Compound  Space group  System  experiment  Method  Remark  Computed electronic band gap [eV]
AgBiSnS3  Pmn21  -  -  HSE06  -  1.3
tetragonal NaAlTe2  No. 122  -  -  HSE06  -  3.1
cubic ZnPo  No. 216  -  -  HSEsol  -  0.5
orthorhombic perovskite MgGeO3  -  -  MgGeO3 (Pbca): optical gap = 5.68 eV (polycrystal, 295 K, diffuse reflectance)  LDA  -  2.9
chalcopyrite NaPN2  No. 122  +4.5% biaxial strain in the (001) plane  -  GW (G₀W₀@PBE)  -  6.1
perovskite KZnF3  Pm-3m  -  -  GW (G₀W₀@r²SCAN)  -  8.4
rock-salt CaS  -  -  band gap = 4.43 eV (roughly, an indirect gap between Γ and X, at an unstated temperature)  PBE+D3  -  2.3
monoclinic NaEr(PO4)F  No. 12  -  -  HSE06  4f levels left out  7.7
monoclinic Mg2TeO5  No. 15  -  -  HSE06  -  4.4
monoclinic CrCl3  -  -  optical gap = 3.1 eV (monoclinic layered, optical transmission)  HSE06  -  3.9
rhombohedral KCaCl3  No. 160  -  -  HSE06  -  6.1
rhombohedral RbLuO2  No. 166  -  -  HSE06  -  5.0
rhombohedral CsGeI3  No. 160  -  band gap = 1.63 eV  HSE06  -  1.0
KF2  I4/mmm  -  -  G0W0 with spin-orbit coupling  -  4.4
α-Hf  -  -  band gap = 0 eV (hcp, a metal, no gap)  optB86b-vdW  -  0.0
dolomite-type BaB2SnO6  -  on the lattice of BaB2TiO6  -  GW (G₀W₀@PBE)  -  6.7
ScPO4  I-4  -  ScPO4 (I41/amd): optical gap = 7.5 eV (powder, exciton peak in VUV luminescence excitation spectrum)  PBEsol  -  5.1
orthorhombic Tl2GeCl4  No. 41  -  -  DD-r²SCANH with spin-orbit coupling  -  4.4
rhombohedral CaCdC2O6  No. 148  -  -  PBEsol  -  3.6
trigonal ordered Cd0.5Hg0.5Se  No. 156  -  -  MS2  doubtful: the gap is so narrow that the bands may be crossed or inverted  0.0
orthorhombic B3Sb2As  No. 44  -  -  HSE06@PBE  -  1.2
cubic Li2HgSn  No. 225  -  -  r²SCAN+rVV10  -  0.0
trigonal AlBN2  No. 156  +2.25% shear strain between [1-100] and [11-20]  -  GW (G₀W₀@PBE)  -  5.6
CdZnSe2  P-4m2  -  CdZnSe2 (alloy, F-43m): band gap = 2.1 eV (experimental value quoted from Adachi's 2009 compilation)  r²SCAN  -  1.3